CsMoF₄ in Immm by r²SCAN -> mean atomic volume 18.6 Å^3/atom
Mo₃Ag in Pm3̄m by WC -> mean atomic volume 15.5 Å^3/atom
LaY₃I₂O₁₂Cl₂ in P2₁2₁2 by r²SCAN -> mean atomic volume 14.8 Å^3/atom
Y₂NiSi₂ in Cmcm by r²SCAN -> mean atomic volume 19.8 Å^3/atom
cubic trilithium antimonide by PBEsol -> mean atomic volume 17.1 Å^3/atom; vs expt.: volume = 17.75 Å³/atom (diffraction)
cubic ReO3 in Pm-3m, at 15 GPa by revPBE -> mean atomic volume 12.8 Å^3/atom; vs expt.: ReO3 (Pm-3m) at ambient pressure: volume = 13.02 Å³/atom (diffraction)
wurtzite indium(III) nitride in P6₃mc, at 15 GPa by PBEsol+D3(BJ) -> mean atomic volume 14.2 Å^3/atom; vs expt.: InN (P63mc) at ambient pressure: volume = 15.39 Å³/atom (diffraction)
KLiTe in P4/nmm by WC -> mean atomic volume 29.4 Å^3/atom; vs expt.: volume = 30.12 Å³/atom (diffraction)
Zr₅FeSn₃ in P6₃/mcm by r²SCAN -> mean atomic volume 21.2 Å^3/atom
LiTiIr₂ in Cmcm by r²SCAN -> mean atomic volume 13.4 Å^3/atom
Li₂CS₃ in C2/c by PBEsol -> mean atomic volume 19.1 Å^3/atom
boric oxide in C2 by r²SCAN+rVV10 -> mean atomic volume 11.9 Å^3/atom; vs expt.: B2O3 (P3121): volume = 9.05 Å³/atom (diffraction)
Nb₉O₂₁(PO₄) in C2 by r²SCANh -> mean atomic volume 13.3 Å^3/atom; vs expt.: Nb9O21(PO4) (I-4): volume = 13.31 Å³/atom (diffraction)
CsRbO in R3m by HSE06 -> mean atomic volume 34.4 Å^3/atom
Ba(SeH)₂ in Pnma by r²SCAN+rVV10 -> mean atomic volume 25.5 Å^3/atom
boron nitride in F4̄3m by LDA -> mean atomic volume 5.7 Å^3/atom; vs expt.: volume = 5.91 Å³/atom (diffraction)